compound	space group	system	functional	remark	result	experiment
hexagonal PdTe	-	at 1 GPa	DFT (PBE)	-	softest optical mode frequency at q = 0 (negative if unstable) 74.30 cm⁻¹	-
zinc blende CdSe	F$\bar{4}$3m	+0.8% biaxial strain in the (001) plane	DFT (PBEsol)	-	softest optical mode frequency at q = 0 (negative if unstable) 165.2 cm⁻¹; κ$_{l}$,avg (300 K) 8.992 W/m-K; in-plane (⊥ c) lattice thermal conductivity at 300 K 8.905 W/m-K; lattice contribution to the c-axis thermal conductivity at 300 K 9.166 W/m-K; Tr(κ$_{L}$)/3 at 300 K with zero isotopic mass variance 9.291 W/m-K	unstrained CdSe (hexagonal, P63mc): thermal conductivity 6.9 W/(m K) (single crystal, along c); unstrained CdSe (hexagonal, point group 6mm, P63mc): thermal conductivity 6.2 W/(m K) (single crystal, in the basal plane, 293 K); unstrained CdSe (wurtzite, P63mc): thermal conductivity 0.09 W/(cm K) (300 K)
CuNb	P6$_{3}$/mmc	-	DFT (PBEsol)	-	softest optical mode frequency at q = 0 (negative if unstable) 139.6 cm⁻¹	-
ZrN	P6$_{3}$/mmc	-	DFT (PBEsol)	-	softest optical mode frequency at q = 0 (negative if unstable) 179.7 cm⁻¹; phonon contribution to the basal-plane electrical resistivity at 300 K 26.23 micro-ohm cm; phonon contribution to the c-axis resistivity at 300 K 7.188 micro-ohm cm; dimensionless electron–phonon coupling λ$_{el}$-ph 0.346; electron mean free path (EMFP) at 300 K 10.06 nm	ZrN (Fm-3m): electron–phonon coupling constant 0.6266 (by McMillan's formula); ZrN (NaCl type, Fm-3m): resistivity 13.6 μΩ cm (298 K)
Ga$_{2}$BaH$_{2}$	P$\bar{3}$m1	-	PET-MAD-S 1.6 (machine-learned potential)	-	softest optical mode frequency at q = 0 (negative if unstable) 98.66 cm⁻¹	-
AlInMgO$_{4}$	R3m	-	PET-OMat-S (machine-learned potential)	-	softest optical mode frequency at q = 0 (negative if unstable) 117.7 cm⁻¹; κ$_{l}$,avg (300 K) 17.93 W/m-K; in-plane (⊥ c) lattice thermal conductivity at 300 K 21.58 W/m-K; lattice contribution to the c-axis thermal conductivity at 300 K 10.65 W/m-K; Tr(κ$_{L}$)/3 at 300 K with zero isotopic mass variance 18.05 W/m-K	-
Ru2Ge3	I4/mmm	-	MACE-MPA-0 (machine-learned potential)	-	softest optical mode frequency at q = 0 (negative if unstable) 64.78 cm⁻¹	-
GaInNAs	Pmm2	-	MACE-MPA-0 (machine-learned potential)	doubtful: it relaxed to a cell whose proportions differ from the given one's by over 8%	softest optical mode frequency at q = 0 (negative if unstable) 75.57 cm⁻¹	-
RhCo	P-6m2	-	DFT (PBEsol)	-	softest optical mode frequency at q = 0 (negative if unstable) 161.6 cm⁻¹	-
CdSrSi	P$\bar{6}$m2	-	DFT (PBEsol)	-	softest optical mode frequency at q = 0 (negative if unstable) 93.63 cm⁻¹; phonon contribution to the basal-plane electrical resistivity at 300 K 51.85 micro-ohm cm; phonon contribution to the c-axis resistivity at 300 K 82.82 micro-ohm cm; dimensionless electron–phonon coupling λ$_{el}$-ph 0.453; electron mean free path (EMFP) at 300 K 4.919 nm	-
GaAs	-	+3% biaxial strain in the (001) plane	DFT (r2SCAN)	-	softest optical mode frequency at q = 0 (negative if unstable) 253.0 cm⁻¹	-
MoTiN$_{2}$	Pmm2	-	DFT (PBEsol)	-	softest optical mode frequency at q = 0 (negative if unstable) 259.2 cm⁻¹	-
CdCSe$_{3}$	R$\bar{3}$c	-	DFT (PBEsol)	-	softest optical mode frequency at q = 0 (negative if unstable) -54.19 cm⁻¹	-
AuCu3-type Ga$_{3}$Sc	-	-2.25% biaxial strain in the (111) plane, other dimensions held	DFT (PBEsol)	-	softest optical mode frequency at q = 0 (negative if unstable) 140.0 cm⁻¹; phonon contribution to the basal-plane electrical resistivity at 300 K 10.57 micro-ohm cm; phonon contribution to the c-axis resistivity at 300 K 10.18 micro-ohm cm; electron mean free path (EMFP) at 300 K 10.26 nm	-
Al2AsSb	P-4m2	-1% biaxial strain in the (001) plane	DFT (PBEsol)	-	softest optical mode frequency at q = 0 (negative if unstable) 72.87 cm⁻¹	-
rock-salt HfC	Fm-3m	-1.5% uniaxial strain along [001]	PET-OMAD-S (machine-learned potential)	-	softest optical mode frequency at q = 0 (negative if unstable) 391.0 cm⁻¹	-